tetragonal Fe2P (space group I4/mcm, No. 140)
functional: PBEsol+SOC
computed energy band gap: 0.00 eV
expt.: Fe2P (P-62m): band gap 0 eV (metallic, no gap)

(0 0 1)-oriented monoclinic CaP2O6 surface (space group P21/c, No. 14), outermost layer O, subsurface PO2 and O, from the bulk band edges
functional: HSE
surface electron affinity (EA): 3.14 eV

(NH4)2MnF6 (space group P63mc)
functional: r2SCAN+U+rVV10
average atomic basin volume of nitrogen from Bader analysis: 13.2 Å^3
average atomic basin volume of hydrogen from Bader analysis: 2.3 Å^3
average atomic basin volume of manganese from Bader analysis: 6.1 Å^3
average atomic basin volume of fluorine from Bader analysis: 13.8 Å^3

orthorhombic Mg5Pd2Zn (space group Pbam, No. 55)
functional: r²SCAN
heat of formation: -0.39 eV/atom

trigonal BaYCu2Ge2 (space group P-3m1, No. 164)
functional: HSE03
computed energy band gap: 0.00 eV

tetragonal Fe2Co4AlGa (space group P4/mmm, No. 123), superlattice with a 1 + 1 repeat
functional: GGA-PBEsol
cell volume per atom: 11.1 Å^3/atom

hexagonal AlSe (space group P63mc, No. 186), 2D sheet, 4 layers thick
functional: PET-MAD-S 1.6+D3(BJ) (machine-learned potential)
cleavage energy: 0.27 J/m2

tetragonal SrCu9Ge4 (space group I4/mcm, No. 140)
functional: r²SCAN
unsigned quadrupole coupling constant (QCC) of Ge: 28.8 MHz
highest-frequency Ge NQR line: 4.54 MHz

cubic Cs2NaCmCl6 (space group Fm-3m, No. 225)
functional: r2SCAN+rVV10
cesium electric field gradient (Vzz): 0.00 ×10²¹ V/m²
sodium electric field gradient (Vzz): 0.00 ×10²¹ V/m²
Cm EFG Vzz: 0.00 ×10²¹ V/m²
chlorine electric field gradient (Vzz): 2.67 ×10²¹ V/m²
asymmetry parameter of the electric field gradient at Cl: 0.00
unsigned quadrupole coupling constant (QCC) of Cl: 5.27 MHz

Li2PuSbSe4 (space group P2/m)
functional: r²SCAN
shortest Li–Se distance: 2.84 Å
shortest Sb–Se distance: 2.88 Å
shortest Pu–Se distance: 2.92 Å

CdS1−xSex (x = 0.625)/Hg0.375Mg0.625S0.6875Te0.3125 heterojunction, strained to InP (001)
functional: HSE06 + SOC
conduction band step from CdS0.375Se0.625 to Hg0.375Mg0.625S0.6875Te0.3125: 0.256 eV
valence band step from Hg0.375Mg0.625S0.6875Te0.3125 to CdS0.375Se0.625: -0.413 eV
computed energy gap of CdS0.375Se0.625: 1.55 eV
computed energy gap of Hg0.375Mg0.625S0.6875Te0.3125: 1.39 eV

tetragonal HfRuPtAl (space group I-4m2, No. 119)
functional: r²SCAN
density of states at the Fermi energy: 0.20 per eV per atom

monoclinic SrLa3LuSi3O13 (space group P21, No. 4), temperature: 300
functional: Boltzmann equation in the hybrid HSE06
orientationally averaged κph at T = 300 K from the BTE with HSE06 force constants: 1.54 W m-1 K-1
min. principal κL (300 K, BTE, HSE06): 1.53 W m-1 K-1
max/min LTC anisotropy at 300 K (DFT-HSE06 + BTE): 1.02
mean fractional phonon linewidth ⟨Γ/ω⟩ at T = 300 K from HSE06: 3.6 %
relative weight of the Wigner coherence term in κ_lat at 300 K (BTE with the HSE06 hybrid functional): 33.38 %

trigonal NbPt4Se8Te2 (space group P3m1, No. 156), P = 1 GPa
functional: HSE06+D3(BJ)
cell volume per atom: 20.0 Å^3/atom

MgSO4·H2O (space group C2/c), Zn on Mg's site, in the growth that favours it most
functional: r2SCAN with HSE06 band edges
midgap formation energy: 0.10 eV

anti-ReO3-type Na3N
functional: r2SCAN+rVV10
per-atom electron population of the occupied N(2p) states: 4.5
EF-referenced center of mass of the occupied N 2p partial DOS: -0.48 eV

hexagonal CaAuSi2 (space group P63/mmc, No. 194)
functional: GGA-PBEsol
wavenumber of the lowest-lying optical phonon at the Brillouin zone centre (negative if imaginary): 35.93 1/cm

Pb4Sn3WO13 (space group R3m)
functional: r²SCAN
per-atom electron population of the occupied Pb(6s) states: 1.8
mean energy of the filled lead 6s states measured from the valence band edge: -5.76 eV
per-atom electron population of the occupied Pb(6p) states: 1.0
mean energy of the filled lead 6p states measured from the valence band edge: -3.07 eV
per-atom electron population of the occupied Sn(5s) states: 0.6
mean energy of the filled tin 5s states measured from the valence band edge: -6.66 eV

SrCaSn6 (space group R-3m)
functional: r²SCAN
strontium electric field gradient (Vzz): 2.24 ×10²¹ V/m²
asymmetry parameter of the electric field gradient at Sr: 0.00
unsigned quadrupole coupling constant (QCC) of Sr: 16.5 MHz
highest-frequency Sr NQR line: 2.75 MHz
calcium electric field gradient (Vzz): -0.23 ×10²¹ V/m²
asymmetry parameter of the electric field gradient at Ca: 0.00

orthorhombic Ti2In (space group Cmcm, No. 63)
functional: r2SCAN+SOC
cell volume per atom: 18.4 Å^3/atom

tetragonal PtZnGa (space group P4/nmm, No. 129)
functional: r²SCAN
DOS at the Fermi level (SOC included): 0.38 per eV per atom

BaAu2F8 (space group I-4), electrons
functional: r2SCAN + SOC
remark: The electrons are so heavy that they may hop rather than move in bands, which the calculation assumes
S (900 K, doping 1e+18 cm⁻³): -829 uV/K
S (900 K, doping 1e+19 cm⁻³): -630 uV/K
S (900 K, doping 1e+20 cm⁻³): -432 uV/K
S (900 K, doping 1e+21 cm⁻³): -231 uV/K

orthorhombic Sn(SCN)F (space group Pnma, No. 62), hole carriers
functional: r2SCAN + SOC
S (600 K, doping 1e+18 cm⁻³): 697 uV/K
S (600 K, doping 1e+19 cm⁻³): 499 uV/K
S (600 K, doping 1e+20 cm⁻³): 303 uV/K
S (600 K, doping 1e+21 cm⁻³): 123 uV/K

triclinic TlMo(AsO4)2 (space group P-1, No. 2)
functional: r2SCAN+U shifted to the HSE06 gap
refractive index in the long-wavelength limit: 2.07
ε_inf: 4.27
RI at 589 nm: 2.14
Δn (long-wavelength limit): 0.068
optical anisotropy Δn (589 nm): 0.222
optical absorption edge at 1 μm⁻¹ (direct transitions only): 1.72 eV

trigonal MgCo(OH)2Cl2 (space group P3m1, No. 156)
functional: r2SCAN+U+rVV10 shifted to the HSE06 gap
refractive index in the long-wavelength limit: 1.77
ε_inf: 3.13
RI at 589 nm: 1.79
Δn (long-wavelength limit): 0.007
optical anisotropy Δn (589 nm): 0.004
Abbe number: 46

monoclinic C6H13HgNO2Se (space group P21, No. 4)
functional: r2SCAN+rVV10
energy above the convex hull: 165 meV atom⁻¹
cohesive energy (E_coh): 4.04 eV/atom
mass per unit volume: 2.76 g/cc
formation enthalpy with spin-orbit coupling: -0.268 eV/atom

rhombohedral Cd6InSb4I3 (space group R3, No. 146)
functional: r²SCAN
shear modulus of elasticity: 11 GPa
E: 28 GPa

tetragonal HfZr2Ru3 (space group P4/mmm, No. 123), ε_[001] = -3%, uniaxial
functional: HSE
wavenumber of the lowest-lying optical phonon at the Brillouin zone centre (negative if imaginary): 85.97 1/cm

tetragonal FeCoPd4Be6 (space group P4/mmm, No. 123), double counting: fixed, bands: pbesol, kelvin: 600
functional: PBEsol+DMFT at 600 K with a fixed double counting, paramagnetic
energy gap from paramagnetic DMFT: 0.0 eV
ratio of the DMFT effective mass to the band mass: 1.75
DMFT electronic specific heat coefficient per formula unit: 27.4 mJ/(mol K²)
largest screened local moment along one axis from paramagnetic DMFT: 0.86 Bohr magnetons
maximum instantaneous local moment along a single axis (DMFT): 1.75 Bohr magnetons

Ba6As2O (space group P21/c)
functional: HSE
computed energy band gap: 0.00 eV

cubic V3Sn (space group Pm-3n, No. 223), temp. 600 K
functional: r²SCAN
median heat-carrier MFP: 32 nm
thermal-conductivity-weighted median phonon group velocity: 2.7 km s⁻¹
median τ of heat-carrying phonons: 11 ps

Mg3AlHfTi3N8 (space group R-3m), double counting: following, bands: r2scan, kelvin: 600, wavelength: 5000
functional: r2SCAN+DMFT at 600 K with no U on the anions, paramagnetic, from the conductivity under 0.5 eV
ħω_p (DMFT, σ(ω) integrated from 0 to 0.5 eV): 3.02 eV